## O6Sr2WZn (#14), O-site N, Wyckoff 4e, fractional coordinates (0.27, 0.72, 0.03), defect formation energy minimized over allowed chemical potentials
r²SCAN with HSE06 band edges results
remark: The perfect crystal gains by a distortion that a defect or a carrier set off in another calculation, so it is probably unstable at 0 K, and these numbers are for the undistorted form
E_f(q = +3, EF = E_VBM): -1.78 eV
E_f(q = +2, EF = E_VBM): -0.71 eV
E_f(q = 0, EF = E_VBM): 2.74 eV
E_f(q = -1, EF = E_VBM): 4.34 eV

## C-type O3Y2, pair made of Y-site Ca and Y-site Si
HSE06 results
remark: the host may rearrange around Ca_Y–Si_Y(+2); shallow levels aren't counted
highest stable q: 2 e

## GaLi3O5Si (#33)
r2SCAN results
average volume per atom: 10 Å3/atom

## PtSi3P2 (P1), at 300 K
r2SCAN results
phonon thermal conductivity along the a axis: 27 W m-1 K-1
lattice thermal conductivity along the b axis: 30 W m-1 K-1
κL,c: 28 W m-1 K-1

## Ir5NbTi6 (#65)
r2SCAN results
λ_dip (reflectance): 410 nm
reflectivity at the dip: 49 %

## Hg2S3Zn (#36)
SevenNet-l3i5 (machine-learned potential) results
formation energy: -0.4 eV/atom

## Zn12Zr (#139)
r2SCAN results
imaginary dielectric function ε2 (interband only) at 3 eV: 32
imaginary dielectric function ε2 (interband only) at 5 eV: 5.3

## K2NiF4-type CoF4K2, (001) surface plane, 6.5-Å-thick slab
r2SCAN results
total magnetic moment per atom: 0.4 μ_B/atom

## FeO8P2W (#11)
r²SCAN+U results
average Bader charge of Fe: 1.55 e
average Bader charge of W: 2.60 e
average Bader charge of P: 3.87 e
average Bader charge of O: -1.49 e

## F-43m TiPtGe(110) on I4/mmm SrO2(001)
r²SCAN+rVV10 with HSE06 band edges results
valence band discontinuity ΔEv (positive if higher in TiPtGe): 2.33 eV
conduction band discontinuity ΔEc (positive if higher in TiPtGe): -0.87 eV

## RbNaS (P4/nmm), Na vacancy
r²SCAN+rVV10 with HSE06 band edges results
remark: further charges may be stable
FWHM at 300 K of the luminescence from electron capture by a centre of charge 0: 0.40 eV

## BrLuO3Te (#62)
r2SCAN results
average Bader charge of Lu: 2.24 e
average Bader charge of Te: 2.37 e
average Bader charge of Br: -0.73 e
average Bader charge of O: -1.29 e

## CuLa3PbS7 (#173)
r2SCAN results
average volume per atom: 24 Å3/atom

## Cs2Se2SiTe (#12)
r²SCAN+rVV10 results
formation energy: -1.1 eV/atom

## Ir2P (#225)
r2SCAN results
5d orbital population per Ir atom (occupied states): 7.9
occupied Ir 5d band centre relative to EF: -3.42 eV
3p orbital population per P atom (occupied states): 3.4
occupied P 3p band centre relative to EF: -6.71 eV

## erlichmanite (OsS2), (100) surface plane, terminated by S over Os
r2SCAN results
out-of-plane displacement of outer sulfur atoms (positive away from the slab centre): -0.03 angstrom

## Sr3Ni2In3 (Cmcm)
r2SCAN results
formation energy: -0.3 eV/atom

## CsSbSe2 (#164)
r2SCAN results
average volume per atom: 46 Å3/atom
lab value: CsSbSe2 (P21/c): volume 35.65 Å³/atom (diffraction)

## FeNa3O6Rh2 (#12)
HSE06 results
calculated direct band gap: 3.01 eV

## TiNbSe4 (P2/m)
r²SCAN+rVV10 results
Fermi-level DOS projected onto Ti 3d orbitals (per eV per Ti atom): 0.74
Fermi-level DOS projected onto Nb 4d orbitals (per eV per Nb atom): 1.04
Fermi-level DOS projected onto Se 4p orbitals (per eV per Se atom): 0.16

## CdKN3O6 (#146)
HSE06+BSE results
binding energy of the lowest zero-momentum exciton: 2.988 eV
energy of the lowest optically active exciton: 2.930 eV

## As4BaNi8 (#87)
r2SCAN results
absorption cross section per unit volume of a small sphere in water from 400 to 700 nm: 23 μm²/μm³
absorption cross section per unit volume of a small sphere in water from 700 to 1350 nm: 5.9 μm²/μm³

## BeCdCuGaTe4 (#82)
r2SCAN results
total magnetic moment per atom: 0.0 μ_B/atom

## amorphous Co80B20 (at.%)
r2SCAN results
remark: a learned potential made the glass
dens.: 8.38 g/cm3

## IrMoTaV (#216)
r2SCAN results
formation energy: -0.4 eV/atom

## TcCoGe4 (I4/mcm), (211) surface, no spin
r2SCAN results
surface energy: 0.9 J/m²

## CoPt(001)/Cu2CdGeTe4(001) stack
r²SCAN+rVV10 with HSE06 band edges results
remark: this method failed a lab check: a barrier's change between two metals on one substrate
barrier height ΦBn: -0.04 eV
barrier height ΦBp: 0.56 eV

## chalcopyrite AgGaTe2
Boltzmann equation in r²SCAN results
proportion of κL due to wave-like phonon tunnelling at 300 K (Boltzmann equation, r2SCAN): 5.00 %
anisotropy factor κ_lat(max)/κ_lat(min) at T = 300 K from the BTE with the r2SCAN meta-GGA: 1.02
r2SCAN BTE phonon thermal conductivity κph in the direction of poorest heat conduction at 300 K: 1.69 W m-1 K-1
average phonon linewidth-to-frequency ratio at 300 K from the Boltzmann transport equation with r2SCAN: 3.10 %
r2SCAN direction-averaged lattice thermal conductivity κL at 300 K: 1.7 W m-1 K-1
lab value: thermal conductivity 1 W/(m K) (chalcopyrite, 300 K)

## Fe4NbTi (#164)
r2SCAN results
average volume per atom: 14 Å3/atom

## C5H5AgClN3O3 (#18)
r²SCAN+rVV10 results
effective hole mass for density of states calculations: 13 m_0
VB effective density of states at 300 K: 1.2e+21 per cm³
splitting of the top two valence bands: 0.00 eV

## SrCeO2I (Cmcm)
r²SCAN+U results
energy above the hull (EAH): 0.0 meV/atom
mass per unit volume: 5.28 g/cm3

## AcBa2NaSe4 (#10)
r²SCAN+rVV10 results
formation energy: -2.2 eV/atom